Simulation summary

- Mg5Ga2Bi (No. 140): r2SCAN V/N 22.4 Å3/atom
- D022 VPt3 (No. 139), biaxially strained by +3% in the (100) plane: HSE06 V/N 15.0 Å3/atom; vs experiment: unstrained VPt3 (I4/mmm): volume = 14.36 Å³/atom (diffraction)
- MnAl2 (No. 123): r2SCAN V/N 16.3 Å3/atom
- HfZrTaNb5S12 (No. 1): LC-ωPBE V/N 21.0 Å3/atom
- HgInGaO4 (No. 74): r2SCAN V/N 12.9 Å3/atom
- Ra3RhO6 (No. 12): r2SCAN V/N 17.8 Å3/atom
- Pb3ZnSe4 (No. 166): HSE06 V/N 26.5 Å3/atom
- Sc(H2PO4)3 (No. 161): r2SCAN+rVV10 V/N 12.1 Å3/atom